Simulation summary

When Rb2AuBr [P4/mmm, no. 123] is calculated with DFT (PBEsol) (remark: without LO-TO splitting), the highest phonon wavenumber at q = 0 (without LO–TO splitting) is 98 cm⁻¹.

We ran r2SCAN meta-GGA on Pt3AgIn2 [P4/mmm, no. 123] and found that its enthalpy of formation is -0.34 eV atom⁻¹.

When Ni4AgZn5 [P4/mmm, no. 123] is calculated with r2SCAN meta-GGA, the hyperbolic bandwidth is 0.00 eV and the average interband ε₂ between 800 and 2500 nm is 23.

We ran r2SCAN meta-GGA on W2Ge3Si [P-4m2] and found that its enthalpy of formation is 0.00 eV atom⁻¹.

We ran r2SCAN meta-GGA on Pb3ZrF10 [Cmcm] and found that its effective electron mass in the c direction is 0.93 m0, its me* along a is 1.3 m0 and its electron effective mass along b is 3.7 m0.

When Hf4CoGa [P4/mcc] is calculated with r2SCAN meta-GGA, the density of states at the Fermi energy including spin-orbit interaction is 1.13 per eV per atom.

We ran r2SCAN meta-GGA on TaNbPd [P4/nmm, no. 129] and found that its stiffness matrix element C11 is 275 GPa, its stiffness matrix element C12 is 179 GPa, its stiffness matrix element C13 is 154 GPa, its stiffness matrix element C33 is 285 GPa, its stiffness matrix element C44 is 62.0 GPa and its stiffness matrix element C66 is 85.5 GPa.

Experiment gives RbBi2 (Fd-3m) a Debye temperature of 127 K (single crystal, calorimetric, low-temperature specific heat). We ran RPBE on C15 RbBi2 and found that its P-wave velocity is 2.25 km s⁻¹, its transverse sound velocity vt is 1.09 km s⁻¹ and its Debye temperature is 106 K.

We ran r2SCAN+rVV10 on AuAsSe [P21/c, no. 14] and found that its mean atomic volume is 23.4 Å³/atom.

When unstrained Co (Fm-3m) is measured, the volume is 11.13 Å³/atom (diffraction). When β-Co (uniaxial strain ε = -1% along [001]) is calculated with DFT-LDA, the mean atomic volume is 10.0 Å³/atom.

When Fm-3m Ag(100) on Ia-3d Y3Al5O12(110) is calculated with r2SCAN+rVV10 with HSE06 band edges (remark: this method failed a lab check: a barrier's change between two metals on one substrate), the Schottky barrier to the conduction band is 2.80 eV and the Schottky barrier to the valence band is 3.45 eV.

When Er(IO3)3·2H2O [P-1, no. 2] is calculated with r2SCAN+rVV10 shifted to the HSE06 gap, the n(0) is 1.93, the electronic contribution to the dielectric constant is 3.71, the n(589 nm) is 1.97, the Δn (long-wavelength limit) is 0.080, the Δn at 589 nm is 0.091 and the Abbe coefficient is 32.

We ran r2SCAN + spin-orbit coupling on ordered GeSe0.75S0.25 [P-1, no. 2] (remark: The undoped crystal's own electrons and holes change the coefficient by 10 μV/K or more up to 10¹⁸ per cm³ at 900 K, and the second set's often at heavier doping and lower temperature too. Those values hang on the gap, and on giving electrons and holes the same relaxation time. r2SCAN usually makes a gap too narrow. HSE06 gives these bands a gap of 1.43 eV) and found that its S_undoped(600 K) with DOS scattering is -691 μV K⁻¹ and its S_undoped(900 K) with DOS scattering is -431 μV K⁻¹.

When Al0.51Si0.49O0.819N0.618 glass is calculated with r2SCAN+rVV10 (remark: a learned potential made the glass), the ⟨Z*⟩ of Al is 2.75 e, the ⟨Z*⟩ of N is -2.23 e, the ⟨Z*⟩ of O is -1.91 e and the ⟨Z*⟩ of Si is 3.17 e.

When PrMgSi2 [I41/amd] is calculated with r2SCAN meta-GGA, the average interband ε₂ between 800 and 2500 nm is 30.

When electrons in CdInSbS [R3m] is calculated with HSE06 + spin-orbit coupling, the peak thermoelectric power factor per relaxation time at 300 K is 1.0 ×10¹⁰ W/(m K² s), the peak thermoelectric power factor per relaxation time at 600 K is 3.5 ×10¹⁰ W/(m K² s) and the peak thermoelectric power factor per relaxation time at 900 K is 6.8 ×10¹⁰ W/(m K² s).